NbCu3SeS3 (R3m, rhombohedral)
functional: r2SCAN
Cv (T = 50 K): 52.8 J/(mol K)
Cv (T = 100 K): 112.8 J/(mol K)
Cv (T = 200 K): 164.8 J/(mol K)
Cv (T = 298 K): 181.6 J/(mol K)
Cv (T = 600 K): 194.4 J/(mol K)
Cv (T = 1000 K): 197.6 J/(mol K)

BiRbS2 (R-3m, rhombohedral)
functional: r2SCAN+rVV10
Cv (T = 50 K): 42.8 J/(mol K)
Cv (T = 100 K): 72.8 J/(mol K)
Cv (T = 200 K): 91.2 J/(mol K)
Cv (T = 298 K): 95.6 J/(mol K)
Cv (T = 600 K): 98.8 J/(mol K)
Cv (T = 1000 K): 99.2 J/(mol K)

BeK4P2 (R-3m, rhombohedral)
functional: r2SCAN+rVV10
Cv (T = 50 K): 67.9 J/(mol K)
Cv (T = 100 K): 116.9 J/(mol K)
Cv (T = 200 K): 148.4 J/(mol K)
Cv (T = 298 K): 159.6 J/(mol K)
Cv (T = 600 K): 169.4 J/(mol K)
Cv (T = 1000 K): 172.9 J/(mol K)

MgXe2F16As2 (Pbam, orthorhombic)
functional: r2SCAN+rVV10
Cv (T = 50 K): 124 J/(mol K)
Cv (T = 100 K): 218 J/(mol K)
Cv (T = 200 K): 346 J/(mol K)
Cv (T = 298 K): 418 J/(mol K)
Cv (T = 600 K): 491 J/(mol K)
Cv (T = 1000 K): 510 J/(mol K)

V2ZnO2F8 (P-1, triclinic)
functional: r2SCAN+rVV10
Cv (T = 50 K): 51 J/(mol K)
Cv (T = 100 K): 124 J/(mol K)
Cv (T = 200 K): 212 J/(mol K)
Cv (T = 298 K): 255 J/(mol K)
Cv (T = 600 K): 300 J/(mol K)
Cv (T = 1000 K): 315 J/(mol K)

CaCu3Ti4O12 (Im-3)
functional: r2SCAN
Cv (T = 50 K): 40 J/(mol K)
Cv (T = 100 K): 140 J/(mol K)
Cv (T = 200 K): 302 J/(mol K)
Cv (T = 298 K): 384 J/(mol K)
Cv (T = 600 K): 464 J/(mol K)
Cv (T = 1000 K): 486 J/(mol K)

InMgAgSe3 (Cm, monoclinic)
functional: r2SCAN+rVV10
Cv (T = 50 K): 60.6 J/(mol K)
Cv (T = 100 K): 102.6 J/(mol K)
Cv (T = 200 K): 133.2 J/(mol K)
Cv (T = 298 K): 141.6 J/(mol K)
Cv (T = 600 K): 147.6 J/(mol K)
Cv (T = 1000 K): 148.8 J/(mol K)

MgCuP4O12 (C2/c, monoclinic)
functional: r2SCAN
Cv (T = 50 K): 38 J/(mol K)
Cv (T = 100 K): 108 J/(mol K)
Cv (T = 200 K): 216 J/(mol K)
Cv (T = 298 K): 283 J/(mol K)
Cv (T = 600 K): 380 J/(mol K)
Cv (T = 1000 K): 419 J/(mol K)

Cs2NaAu3(CN)6 (P63/mmc)
functional: r2SCAN
Cv (T = 50 K): 149 J/(mol K)
Cv (T = 100 K): 223 J/(mol K)
Cv (T = 200 K): 313 J/(mol K)
Cv (T = 298 K): 353 J/(mol K)
Cv (T = 600 K): 392 J/(mol K)
Cv (T = 1000 K): 418 J/(mol K)

RuNb2B2 (P4/mnc, tetragonal)
functional: r2SCAN
Cv (T = 50 K): 12.0 J/(mol K)
Cv (T = 100 K): 43.0 J/(mol K)
Cv (T = 200 K): 80.5 J/(mol K)
Cv (T = 298 K): 99.0 J/(mol K)
Cv (T = 600 K): 117.0 J/(mol K)
Cv (T = 1000 K): 122.0 J/(mol K)

CrAl2S4 (P-1, triclinic)
functional: r2SCAN
Cv (T = 50 K): 23.8 J/(mol K)
Cv (T = 100 K): 72.1 J/(mol K)
Cv (T = 200 K): 130.9 J/(mol K)
Cv (T = 298 K): 152.6 J/(mol K)
Cv (T = 600 K): 168.7 J/(mol K)
Cv (T = 1000 K): 172.2 J/(mol K)

tetradymite-type Bi2Te2Se (R-3m)
functional: r2SCAN+rVV10
Cv (T = 50 K): 74.5 J/(mol K)
Cv (T = 100 K): 107.5 J/(mol K)
Cv (T = 200 K): 120.0 J/(mol K)
Cv (T = 298 K): 122.5 J/(mol K)
Cv (T = 600 K): 124.0 J/(mol K)
Cv (T = 1000 K): 124.5 J/(mol K)

SnZnCu2Se3S (P1, triclinic)
functional: r2SCAN
Cv (T = 50 K): 70.4 J/(mol K)
Cv (T = 100 K): 132.8 J/(mol K)
Cv (T = 200 K): 176.8 J/(mol K)
Cv (T = 298 K): 188.8 J/(mol K)
Cv (T = 600 K): 196.8 J/(mol K)
Cv (T = 1000 K): 198.4 J/(mol K)

MoYN3 (C2/c, monoclinic)
functional: r2SCAN
Cv (T = 50 K): 15.0 J/(mol K)
Cv (T = 100 K): 40.0 J/(mol K)
Cv (T = 200 K): 73.5 J/(mol K)
Cv (T = 298 K): 91.5 J/(mol K)
Cv (T = 600 K): 113.0 J/(mol K)
Cv (T = 1000 K): 120.0 J/(mol K)

AlTaO4 (I41md)
functional: r2SCAN
Cv (T = 50 K): 10.8 J/(mol K)
Cv (T = 100 K): 33.6 J/(mol K)
Cv (T = 200 K): 78.6 J/(mol K)
Cv (T = 298 K): 105.6 J/(mol K)
Cv (T = 600 K): 135.6 J/(mol K)
Cv (T = 1000 K): 144.0 J/(mol K)
experiment: AlTaO4 (C2/m): heat capacity 97.08 J/(mol K) (polycrystal, 273 K, DSC)

BaCo2Si2O7 (C2/c)
functional: r2SCAN+U
Cv (T = 50 K): 43 J/(mol K)
Cv (T = 100 K): 97 J/(mol K)
Cv (T = 200 K): 169 J/(mol K)
Cv (T = 298 K): 211 J/(mol K)
Cv (T = 600 K): 268 J/(mol K)
Cv (T = 1000 K): 287 J/(mol K)

Ba2MgO3 (C2/c)
functional: r2SCAN
Cv (T = 50 K): 34.8 J/(mol K)
Cv (T = 100 K): 71.4 J/(mol K)
Cv (T = 200 K): 111.0 J/(mol K)
Cv (T = 298 K): 128.4 J/(mol K)
Cv (T = 600 K): 143.4 J/(mol K)
Cv (T = 1000 K): 147.6 J/(mol K)

Fe2P-type barium iodide (BaI2)
functional: r2SCAN+rVV10
Cv (T = 50 K): 53.4 J/(mol K)
Cv (T = 100 K): 68.1 J/(mol K)
Cv (T = 200 K): 73.2 J/(mol K)
Cv (T = 298 K): 74.1 J/(mol K)
Cv (T = 600 K): 74.7 J/(mol K)
Cv (T = 1000 K): 74.7 J/(mol K)
experiment: BaI2 (C23, Pnma): heat capacity 77.5 J/(mol K) (298 K)

yttrium disulfide (YS2) (P21/c, monoclinic)
functional: r2SCAN
Cv (T = 50 K): 14.7 J/(mol K)
Cv (T = 100 K): 39.3 J/(mol K)
Cv (T = 200 K): 61.5 J/(mol K)
Cv (T = 298 K): 68.1 J/(mol K)
Cv (T = 600 K): 73.2 J/(mol K)
Cv (T = 1000 K): 74.1 J/(mol K)

CuYBaTe3 (Cmcm, orthorhombic)
functional: r2SCAN+rVV10
Cv (T = 50 K): 78.6 J/(mol K)
Cv (T = 100 K): 123.0 J/(mol K)
Cv (T = 200 K): 142.2 J/(mol K)
Cv (T = 298 K): 146.4 J/(mol K)
Cv (T = 600 K): 148.8 J/(mol K)
Cv (T = 1000 K): 149.4 J/(mol K)

BaCaGa4O8 (P-31m)
functional: r2SCAN
Cv (T = 50 K): 56 J/(mol K)
Cv (T = 100 K): 132 J/(mol K)
Cv (T = 200 K): 221 J/(mol K)
Cv (T = 298 K): 270 J/(mol K)
Cv (T = 600 K): 323 J/(mol K)
Cv (T = 1000 K): 339 J/(mol K)

indium monoxide (InO) (I4/mmm, tetragonal)
functional: r2SCAN
Cv (T = 50 K): 9.6 J/(mol K)
Cv (T = 100 K): 20.8 J/(mol K)
Cv (T = 200 K): 35.2 J/(mol K)
Cv (T = 298 K): 41.6 J/(mol K)
Cv (T = 600 K): 47.6 J/(mol K)
Cv (T = 1000 K): 49.0 J/(mol K)

Y2Si3O3N4 (P-421m)
functional: r2SCAN
Cv (T = 50 K): 22 J/(mol K)
Cv (T = 100 K): 70 J/(mol K)
Cv (T = 200 K): 143 J/(mol K)
Cv (T = 298 K): 192 J/(mol K)
Cv (T = 600 K): 259 J/(mol K)
Cv (T = 1000 K): 283 J/(mol K)

Mn2HfTe4 (C2/m)
functional: r2SCAN+rVV10
Cv (T = 50 K): 84.7 J/(mol K)
Cv (T = 100 K): 140.0 J/(mol K)
Cv (T = 200 K): 164.5 J/(mol K)
Cv (T = 298 K): 170.1 J/(mol K)
Cv (T = 600 K): 173.6 J/(mol K)
Cv (T = 1000 K): 174.3 J/(mol K)

SbBrO2F6 (P2/c, monoclinic)
functional: r2SCAN+rVV10
Cv (T = 50 K): 62 J/(mol K)
Cv (T = 100 K): 116 J/(mol K)
Cv (T = 200 K): 171 J/(mol K)
Cv (T = 298 K): 200 J/(mol K)
Cv (T = 600 K): 232 J/(mol K)
Cv (T = 1000 K): 243 J/(mol K)

SrTiP2O8 (C2/c, monoclinic)
functional: r2SCAN
Cv (T = 50 K): 31 J/(mol K)
Cv (T = 100 K): 82 J/(mol K)
Cv (T = 200 K): 154 J/(mol K)
Cv (T = 298 K): 197 J/(mol K)
Cv (T = 600 K): 259 J/(mol K)
Cv (T = 1000 K): 283 J/(mol K)

Al2MgSe4 (R-3m, rhombohedral)
functional: r2SCAN+rVV10
Cv (T = 50 K): 46.2 J/(mol K)
Cv (T = 100 K): 96.6 J/(mol K)
Cv (T = 200 K): 142.8 J/(mol K)
Cv (T = 298 K): 158.2 J/(mol K)
Cv (T = 600 K): 170.1 J/(mol K)
Cv (T = 1000 K): 172.9 J/(mol K)

SnAl2BaS6 (C2/c, monoclinic)
functional: r2SCAN+rVV10
Cv (T = 50 K): 56 J/(mol K)
Cv (T = 100 K): 124 J/(mol K)
Cv (T = 200 K): 194 J/(mol K)
Cv (T = 298 K): 220 J/(mol K)
Cv (T = 600 K): 241 J/(mol K)
Cv (T = 1000 K): 246 J/(mol K)

ZrSe2S (P21/m)
functional: r2SCAN+rVV10
Cv (T = 50 K): 28.8 J/(mol K)
Cv (T = 100 K): 59.2 J/(mol K)
Cv (T = 200 K): 84.8 J/(mol K)
Cv (T = 298 K): 92.4 J/(mol K)
Cv (T = 600 K): 98.0 J/(mol K)
Cv (T = 1000 K): 99.2 J/(mol K)

cesium magnesium phosphate (CsMgPO4) (P21/c, monoclinic)
functional: r2SCAN
Cv (T = 50 K): 39.9 J/(mol K)
Cv (T = 100 K): 65.1 J/(mol K)
Cv (T = 200 K): 99.4 J/(mol K)
Cv (T = 298 K): 121.8 J/(mol K)
Cv (T = 600 K): 153.3 J/(mol K)
Cv (T = 1000 K): 165.9 J/(mol K)

SnHgAg2S4 (I-42m, tetragonal)
functional: r2SCAN+rVV10
Cv (T = 50 K): 80.8 J/(mol K)
Cv (T = 100 K): 127.2 J/(mol K)
Cv (T = 200 K): 172.0 J/(mol K)
Cv (T = 298 K): 185.6 J/(mol K)
Cv (T = 600 K): 196.0 J/(mol K)
Cv (T = 1000 K): 198.4 J/(mol K)

Dy2Sn2O7 (Fd-3m)
functional: r2SCAN
Cv (T = 50 K): 37 J/(mol K)
Cv (T = 100 K): 92 J/(mol K)
Cv (T = 200 K): 172 J/(mol K)
Cv (T = 298 K): 213 J/(mol K)
Cv (T = 600 K): 255 J/(mol K)
Cv (T = 1000 K): 267 J/(mol K)